Na3IrCl7 [No. 8] by r2SCAN+rVV10 → effective density of valence states at 300 K 8.1e+19 per cm³, distance to the next valence band of its spin 0.02 eV
orthorhombic ErFeO3 by PBE+D3 → formation energy -2.51 eV/atom [experiment: formation enthalpy -1400 kJ/mol, or -2.903 eV/atom (298.15 K, solid-state electrochemical cells and DSC)]
KInSe [No. 63] by MACE-MPA-0 (machine-learned potential) → bulk modulus 21 GPa
Ca2InOsO6 [No. 14] by r2SCAN and HSE06 → highest polar longitudinal frequency 737 cm-1
NaSrAsS4 [No. 40], light: 405, lifetime: 1, gap: G0W0, bands: semilocal by AMSET (on r2SCAN's bands) → mobility of electrons in the cell 15.6 cm²/(V s), mobility of holes in the cell 5.4 cm²/(V s)
Cs2WI2Cl4 [I4/mmm] by r2SCAN+U+rVV10 → mean Bader basin volume (Cs) 37.9 Å³, mean Bader basin volume (W) 14.1 Å³, mean Bader basin volume (I) 45.9 Å³, mean Bader basin volume (Cl) 31.6 Å³
Cd2AsSe4F [No. 164] by r2SCAN+rVV10 → magnetic moment 0.00 μB/atom
RbNa2In3Br6 [No. 12] by r2SCAN+rVV10 → electron mass (along b) 0.66 m_e, electron mass (at 4° from c) 0.71 m_e, electron mass (at 4° from the normal to the bc plane) 1.2 m_e
Cd3ZnSe4 [No. 215] by HSE06 with spin–orbit coupling → undoped Seebeck coefficient (900 K) -633 μV/K
AgPdBr3 [No. 2] by r2SCAN+rVV10 → electron effective mass 3.20 m_e
Mg3Ir4Si [No. 139] by r²SCAN → absorption of a small sphere in water (400 to 700 nm) 18 μm²/μm³, absorption of a small sphere in water (700 to 1350 nm) 9.3 μm²/μm³
ScAl3 [No. 166] by r²SCAN → resistivity at 300 K 14.0 μΩ cm
SrCaGe2 [No. 26] by r²SCAN → elastic constant (C44) 28.1 GPa, elastic constant (C55) 43.5 GPa, elastic constant (C66) 34.9 GPa
film of cubic AlAs(110) on perovskite CaSnO3(001) by r2SCAN+rVV10 → work of separation 2.00 J/m², shortest distance across 1.85 Å, interface dipole 1.10 eV
Na4TlY3O8 [No. 166] by r²SCAN → calculated band gap with spin-orbit coupling 2.13 eV
InGa2N2As [No. 44], -1.5% biaxial strain parallel to (001) by HSE06 → calculated band gap 0.00 eV
Ba3Al2P4 [No. 62], negative charge carriers (e⁻) by HSE06 with spin–orbit coupling → Seebeck coefficient at 300 K (doping 1e+18 per cm³) -535 μV/K, Seebeck coefficient at 300 K (doping 1e+19 per cm³) -342 μV/K, Seebeck coefficient at 300 K (doping 1e+20 per cm³) -186 μV/K, Seebeck coefficient at 300 K (doping 1e+21 per cm³) -69 μV/K
LaCo4Cu [P-6m2] by r²SCAN → mean Bader basin volume (La) 19.5 Å³, mean Bader basin volume (Co) 13.8 Å³, mean Bader basin volume (Cu) 12.9 Å³
CaMnSbH [No. 129] by OFR2 (remark: not the ground state) → density of states within about 0.4 eV of the Fermi level 0.463 states/eV per atom, spin polarisation near the Fermi level -18.46 %, largest spin moment on one atom 2.394 μB
LaNiIrAs2 [No. 129], (112) surface plane, spin-paired calculation by r²SCAN → work function 3.91 eV
LiVO3 [No. 148] by PBEsol → onset of strong absorption (10 per μm) 2.824 eV, reflectance at 589 nm 24.77 %, refractive index at 589 nm 2.982, extinction coefficient at 589 nm 0.000, refractive index at 193 nm 2.713, extinction coefficient at 193 nm 2.018
tetragonal Ba2MgSi2O7 by r2SCAN+U, scaled to measurement → energy of Mn²⁺'s emission from r2SCAN+U 2.28 eV
CaSi on α-Ga2O3(0001) by r²SCAN → interface energy -3.28 J/m²
Pt3Al [P4/mbm], Si substituting for Pt (site 3 of 3), 1 in 24 by HSE06 → density of states within about 0.4 eV of the Fermi level 0.308 states/eV per atom
Ga8SbAs7 [No. 216] by r²SCAN → band edge's slope at 300 K (conduction edge at a fixed lattice) -0.08 meV/K, band edge's zero point shift (conduction edge at a fixed lattice) -11 meV, band edge's shift at 300 K (conduction edge at a fixed lattice) -29 meV
VPdPt2 [P4/mmm] by r²SCAN → quadrupole coupling size (Pd) 54.9 MHz, highest NQR line (Pd) 16.5 MHz
CaCu3O4 [No. 65] by r2SCAN and HSE06 → static dielectric constant 10.5
SnTa4O11 [P2/c] by r²SCAN → density 8.44 g/cm³, energy above competing phases 0 meV/atom, cohesive energy 7.04 eV/atom
CaMg2Cu2 [No. 139], neutral copper interstitial, 25 atoms/cell by OFR2 → density of states within about 0.4 eV of the Fermi level 0.463 states/eV per atom
HoYCr2O8 [F222] by r2SCAN+U → electron effective mass 4.10 m_e
CsZn4(BO3)(PO4)2 [P21/m] by r²SCAN → elastic constant (C44) 5.0 GPa, elastic constant (C55) 11.2 GPa, elastic constant (C66) 33.8 GPa, elastic constant (C15) 8.1 GPa, elastic constant (C25) 10.5 GPa, elastic constant (C35) 11.1 GPa
Mn2Rh3Si [Cmmm] by r²SCAN → volume 13.5 Å³/atom